First-principles data

Compound	Space group	System	lab value	Theory	Result
HoPd₂Sn(111) slab	No. 225	terminated by a half-occupied layer of Sn, with Pd beneath	-	r2SCAN meta-GGA	outer atoms move out from slab middle (Sn) -0.18 Å
Ba₂Pt₆GaAs	No. 166	-	-	r2SCAN meta-GGA	shear modulus 27.7 GPa; Young's modulus 77.0 GPa; Poisson ratio 0.39; density 12.1 g/cm³; hydrostatic bulk modulus 113 GPa; universal anisotropy index 1.3
Ti₃CO₃	No. 11	-	-	r2SCAN meta-GGA	net magnetic moment 0.0 μB/atom
RuSi	Pnma	-	-	r2SCAN meta-GGA	absorption of a small sphere in water (400 to 700 nm) 11 μm²/μm³; absorption of a small sphere in water (700 to 1350 nm) 4.9 μm²/μm³
AgAuZn₄	No. 12	-	-	r2SCAN meta-GGA	states at Fermi level with spin-orbit coupling 0.21 per eV per atom
BeZnGe₂As₄	No. 121	Zn vacancy defect, at the defect's most favorable μ limit	-	r2SCAN with HSE06 band edges	formation energy with Fermi level at valence band top (charge +2) 2.72 eV; formation energy with Fermi level at valence band top (charge +1) 2.27 eV; formation energy with Fermi level at valence band top (charge 0) 2.11 eV; formation energy with Fermi level at valence band top (charge -1) 2.21 eV; formation energy with Fermi level at valence band top (charge -2) 2.61 eV
zinc-blende AlP	F-43m	-	-	r2SCAN meta-GGA	specific heat at 300 K 0.709 J/(g K)
Sr₂InZrO₆	No. 14	-	-	r2SCAN meta-GGA	shear modulus 57.7 GPa; Young's modulus 151 GPa; Poisson ratio 0.31; density 5.64 g/cm³; hydrostatic bulk modulus 133 GPa; universal anisotropy index 0.12
HfZrTi₂N₂	No. 6	-	-	optB88-vdW	density of states within about 0.2 eV of the Fermi level 0.502 states/eV per atom
α-PbO2-type germanium(IV) oxide	No. 60	-	bulk modulus = 256 GPa (powder, diamond-anvil X-ray diffraction)	r2SCAN meta-GGA	bulk modulus 263 GPa
Ru₆Ga₅Ge	No. 65	-	-	r2SCAN meta-GGA	states at the Fermi level per eV per atom of its element (Ru 4d) 1.39; states at the Fermi level per eV per atom of its element (Ga 4s) 0.028; states at the Fermi level per eV per atom of its element (Ga 4p) 0.12; states at the Fermi level per eV per atom of its element (Ge 4s) 0.031; states at the Fermi level per eV per atom of its element (Ge 4p) 0.11
C₁₀H₅Cl₂NO₂	No. 2	-	-	r2SCAN+rVV10	elastic constant (C24) -0.9 GPa; elastic constant (C25) -3.1 GPa; elastic constant (C26) -5.1 GPa; elastic constant (C34) 0.8 GPa; elastic constant (C35) -7.8 GPa; elastic constant (C36) -1.8 GPa